Computed values

Task: estimate the r²SCAN result for GdIn4Pd5 in P4/m.
Answer: average volume per atom 18.3 A^3/atom

Task: estimate the HSE06 result for KBiS2 in R-3m.
Answer: average volume per atom 27.2 A^3/atom
Experimentally, it has a volume of 27.18 Å³/atom (293 K, diffraction).

Q: What does r²SCAN+rVV10 give for AgMn2Te4Tl in Imma?
A: The calculated density is 7.42 g/cm^3, the energy relative to competing phases is 49 meV atom⁻¹, the cohesive energy (E_coh) is 3.14 eV per atom and the D(EF) is 0.33 per eV per atom.

Task: estimate the PET-OMAD-S+D3(BJ) (machine-learned potential) result for wurtzite CGe (ε_biax = +2% in the (0001) plane).
Answer: average volume per atom 12.1 A^3/atom

Q: What does r²SCAN+rVV10 give for Br8HfTh in C2?
A: The calculated density is 5.35 g/cm^3 and the cohesive energy (E_coh) is 4.20 eV per atom.

Q: What does an optimally tuned hybrid (PBE-based) give for O9Se4Zn2 in C2?
A: The tuned short-range Hartree–Fock exchange fraction is 37.5 % and the spread of the Wannier function used for tuning is 3.51 Å².

Q: What does r²SCAN give for diopside-type CaGe2MgO6?
A: The calculated density is 4.28 g/cm^3, the energy relative to competing phases is -18 meV atom⁻¹ and the cohesive energy (E_coh) is 5.32 eV per atom.

Task: estimate the r²SCAN result for Fe5PZn2 in I4/mcm.
Answer: formation enthalpy 0.04 eV per atom

Q: What does r²SCAN, averaged at 300 K give for Bi2GeO5 in Cmc2_1?
A: The average hole effective mass is 2.03 m_0.

Task: estimate the r²SCAN with independent particles and G0W0's gap, at 315 nm result for La2O2S in Amm2.
Answer: birefringence Δn at 315 nm for a photon energy below the direct gap 0.114 and refractive index n at 315 nm (below the direct band gap) 2.30

Task: estimate the LDA result for a sheet of Mo2S3Se in C2/m (2 layers).
Answer: energy of cleavage 0.37 J m⁻²

Task: estimate the vdW-DF3-opt2 result for GeInSe3 in P-31m.
Answer: formation enthalpy -0.38 eV per atom

Task: estimate the GGA-PBE result for the (110) AgBa2Sb surface in Fm-3m (5.8 Å thick layer) (remark: doubtful: it includes the strain energy of another functional's geometry).
Answer: specific surface energy 0.39 J m⁻²

Task: estimate the r²SCAN+rVV10 result for ClFeN3O3 in P6_3mc.
Answer: theoretical smallest direct band-gap energy Eg,dir 1.68 eV

Task: estimate the r²SCAN+rVV10 result for I3P12Y in P-1.
Answer: average volume per atom 24.9 A^3/atom

Q: What does GGA-PBEsol give for Pb4STe3 in Pm-3m?
A: The ΘD (elastic) is 192.8 K.

Q: What does revPBE+D3 give for AlCu3In2O6 in C2/m (remark: doubtful: it includes the strain energy of another functional's geometry)?
A: The energy of mixing ΔE_mix (reference states: CuAlO2 and CuInO2, both in space group R-3m) is 30.97 meV atom⁻¹.

Q: What does r²SCAN+rVV10 give for IrVO4 in P21?
A: The net spin moment is 0.00 μB per atom.

Task: estimate the r²SCAN result for CoMnO5Sr2 in P4/mmm.
Answer: calculated density 5.45 g/cm^3, energy relative to competing phases 88 meV atom⁻¹, cohesive energy (E_coh) 5.20 eV per atom and D(EF) 0.05 per eV per atom

Q: What does r²SCAN give for CuLaP2 in I4/mmm?
A: The average volume per atom is 18.9 A^3/atom.

Task: estimate the r²SCAN+rVV10 result for the (0001) CsPb2Pd3 surface in P-3m1.
Answer: specific surface energy 0.45 J m⁻²

Q: What does optB86b-vdW give for I2O2W in I4/mmm?
A: The calculated density is 6.33 g/cm^3, the energy relative to competing phases is -40 meV atom⁻¹ and the D(EF) is 0.21 per eV per atom.
When I2O2W (phase not stated) is measured, the density is 6.39 g/cm³.

Task: estimate the GGA-PBEsol result for SrSb2 in Fd-3m (wavelength: 532, thickness: 10).
Answer: C* 15, total solar absorptance of a smooth, flat surface 24 %, T_vis (daylight, 10 nm thick film) 37 %, spectral bandwidth of optical hyperbolicity 0.00 eV and polarization-dependent reflectance difference (532 nm) 0 points

Task: estimate the vdW-DF-cx result for B1 MgS.
Answer: theoretical energy gap 2.82 eV

Task: estimate the r²SCAN+rVV10 result for BaNbO2N in P4mm.
Answer: formation enthalpy -2.59 eV per atom

Q: What does GGA-PBEsol give for a thin (001)-oriented layer of AlCo (thickness: approx. 12 Å, indexing: ordered cell, substitution: Ti for outermost Al)?
A: The electron work function is 3.84 eV.

Task: estimate the r²SCAN result for Na2CaCdSb2 in Pmc21.
Answer: theoretical smallest direct band-gap energy Eg,dir 0.71 eV

Task: estimate the r²SCAN result for Th2Co9Ni8 in R-3m.
Answer: maximum on-site magnetic moment 1.87 μB, magnetization 0.85 T, abs((N_↑ − N_↓)/(N_↑ + N_↓)) at EF 58 % and E(lowest non-FM order) − E(FM) 171 meV per magnetic atom

Q: What does PBE+D3 give for wurtzite BP (pressurized to 4 GPa)?
A: The electron effective mass m* is 0.34 m_0.
In the lab, BP (zincblende, F-43m) at ambient pressure shows an electron mass of 0.67 m_e (300 K).

Q: What does PET-OMat-S (machine-learned potential) give for CNbV in P3m1?
A: The formation enthalpy is -0.45 eV per atom.

Q: What does r²SCAN+U+rVV10 give for rock-salt FRb?
A: The net spin moment is 0.00 μB per atom.

Q: What does r²SCAN+rVV10 give for H4LuNaO8Si2 in P1?
A: The average volume per atom is 9.1 A^3/atom.